First-principles data

formula & symmetry & case & functional & result & experiment \\
\hline
TlF & Fm-3m, cubic & - & r2SCAN+rVV10 & enthalpy of formation -1.82 eV per atom & formation enthalpy -1.69 eV/atom (NaCl type) \\
LiHgS & I4/mmm, tetragonal & - & vdW-DF-cx & net spin moment 0.00 Bohr magnetons per atom & - \\
RuCu & P4/mmm, tetragonal & - & DFT (PBE) & enthalpy of formation 0.38 eV per atom & - \\
Cu2BeF6 & Pnma, orthorhombic & - & DFT (PBEsol) & high-frequency dielectric constant 4.00; lowest zone-centre optical mode frequency 57 1/cm; max. Gamma-point phonon frequency (incl. LO/TO splitting) 900 1/cm; total hyperbolic bandwidth 289 1/cm; lowest IR-active phonon frequency 142 1/cm & - \\
SrMg5P4 & P-3m1, trigonal & - & LAK & calculated minimum vertical gap between the valence and conduction bands 2.72 eV & - \\
Sc2H & P-3m1 & - & DFT (PBE) & volume per atom 16.3 A^3/atom & - \\
BN & F-43m & -1.5% biaxial strain in the (001) plane & PBE+D3(BJ) & calculated minimum direct band gap 8.839 eV & BN (hexagonal (h-BN), P63/mmc): smallest direct gap 6.4 eV (film, 300 K, photocurrent spectroscopy) \\
Ru5Ir & R32, rhombohedral & - & SevenNet-l3i5 (machine-learned potential) & Hill-averaged shear modulus GH 92.94 GPa; Hill-averaged Young's modulus 254.0 GPa; single-crystal elastic constant C11 425.6 GPa; single-crystal elastic constant C12 261.0 GPa; single-crystal elastic constant C13 248.9 GPa; single-crystal elastic constant C33 492.1 GPa & - \\